Calculated properties

Calculations on Nb3Fe8Pt (#156) with r2SCAN meta-GGA yield a bulk modulus K of 169 GPa.

Calculations on Co3RuS8 (#148) with r2SCAN meta-GGA yield a bulk modulus K of 128 GPa.

Calculations on Mg2RhIn3 (#51) with r2SCAN meta-GGA yield a bulk modulus K of 60 GPa.

With r2SCAN meta-GGA, we obtain for Ba2SrUO6 (#14) a bulk modulus K of 98 GPa.

Calculations on hcp thulium with B3LYP yield a bulk modulus K of 44 GPa. As measured, it has a bulk modulus of 44.5 GPa (CRC handbook value).

With PET-OMat-S (machine-learned potential), we obtain for Fe8PtNi (P3m1) a bulk modulus K of 157 GPa.

Calculations on Ca2Pd3Al (R-3m) with DFT (PBEsol) yield a bulk modulus K of 97 GPa.

Calculations on Ta4NiP (P4/mcc) with r2SCAN meta-GGA yield a bulk modulus K of 235 GPa.

With r2SCAN meta-GGA, we obtain for Li3Tl (#225) a bulk modulus K of 25 GPa.

With r2SCAN meta-GGA, we obtain for TaPt8 (#139) a bulk modulus K of 274 GPa.

With r2SCAN meta-GGA, we obtain for Mn2TiS4 (#8) a bulk modulus K of 59 GPa.

With r2SCAN+rVV10, we obtain for ZrF4·3H2O (P21/c) a bulk modulus K of 32 GPa.

With r2SCAN meta-GGA, we obtain for MgTa36Si17C18 (P-6m2) a bulk modulus K of 231 GPa.

Calculations on TaMoSSe3 (#164) (at 8 GPa) with rVV10 yield a bulk modulus K of 98 GPa.

With r2SCAN meta-GGA, we obtain for CaIrVO6 (#15) a bulk modulus K of 115 GPa.

With r2SCAN meta-GGA, we obtain for Nb3V (#225) a bulk modulus K of 157 GPa.

Calculations on LaNi4Sn2 (I4/mcm) with r2SCAN meta-GGA yield a bulk modulus K of 127 GPa.

With r2SCAN+U, we obtain for cerium gallate (#62) a bulk modulus K of 182 GPa.

Calculations on MnTaO4 (C2/m) with r2SCAN+U yield a bulk modulus K of 175 GPa.

Calculations on BaLa2SbTe2 (P-3m1) with r2SCAN+rVV10 yield a bulk modulus K of 49 GPa.

Calculations on Ba4RhCuZn2 (#187) with r2SCAN+rVV10 yield a bulk modulus K of 19 GPa.

Calculations on NiV2Te2O10 (#2) with r2SCAN+U yield a bulk modulus K of 68 GPa.

With r2SCAN meta-GGA, we obtain for Ba(O2)3 (#15) a bulk modulus K of 25 GPa.

Calculations on HfNiAs (#194) with r2SCAN meta-GGA yield a bulk modulus K of 171 GPa.